Y2Cu4Zn5 (Immm, no. 71) was studied in DFT (r2SCAN), where its E_hull equals 84 meV atom⁻¹, its cohesive energy (E_coh) equals 3.09 eV/atom, its DOS(EF) equals 0.41 per eV per atom, its Sommerfeld parameter γ from the bare DOS at EF equals 10.7 mJ/(mol K²) and its density equals 7.01 g/cm3.
LuNi2Si2 (I4/mmm, no. 139) (uniaxially strained by -2% along [100]) was studied in PBEsol+DMFT, where its Sommerfeld parameter γ equals 8.210 mJ/(mol K²).
Within DFT (r2SCAN), Ni3Al with Cu on 5 of 15 Ni sites and Sn on 2 of 5 Al sites is found to have a volume change vs. the unreacted elements of -10.2 %, a formation energy (E_form) of -0.266 eV/atom and an energy above the convex hull of competing phases of 0.039 eV/atom.
Zr2PdGe2 (P4/mbm, no. 127) was studied in PBEsol+DMFT, where its Sommerfeld parameter γ equals 6.750 mJ/(mol K²).
Within DFT (r2SCAN), YbOs2P2 (I4/mmm, no. 139) is found to have an E_hull of 0.0 meV atom⁻¹, a cohesive energy (E_coh) of 5.82 eV/atom, a DOS(EF) of 0.46 per eV per atom, a Sommerfeld parameter γ from the bare DOS at EF of 5.40 mJ/(mol K²), a density of 13 g/cm3 and a formation energy per atom including spin-orbit coupling of -0.794 eV/atom.
Within PBEsol+DMFT, MgHfNi4 (F-43m, no. 216) is found to have a Sommerfeld parameter γ of 12.348 mJ/(mol K²).
Within DFT (r2SCAN), AuInGa3 (P21/m, no. 11) is found to have an E_hull of 114 meV atom⁻¹, a cohesive energy (E_coh) of 2.91 eV/atom, a DOS(EF) of 0.35 per eV per atom, a Sommerfeld parameter γ from the bare DOS at EF of 4.15 mJ/(mol K²), a density of 8.49 g/cm3 and a formation energy per atom including spin-orbit coupling of -0.059 eV/atom.
In experiments on Zr2Ir (I4/mcm), the Sommerfeld coefficient is 17.4 mJ/(mol K²) (by heat capacity, on a polycrystal). Within DFT (r2SCAN), Zr2Ir (Pnma) is found to have an E_hull of 0.0 meV atom⁻¹, a cohesive energy (E_coh) of 6.93 eV/atom, a DOS(EF) of 0.77 per eV per atom, a Sommerfeld parameter γ from the bare DOS at EF of 5.46 mJ/(mol K²), a density of 10.1 g/cm3 and a formation energy per atom including spin-orbit coupling of -0.769 eV/atom.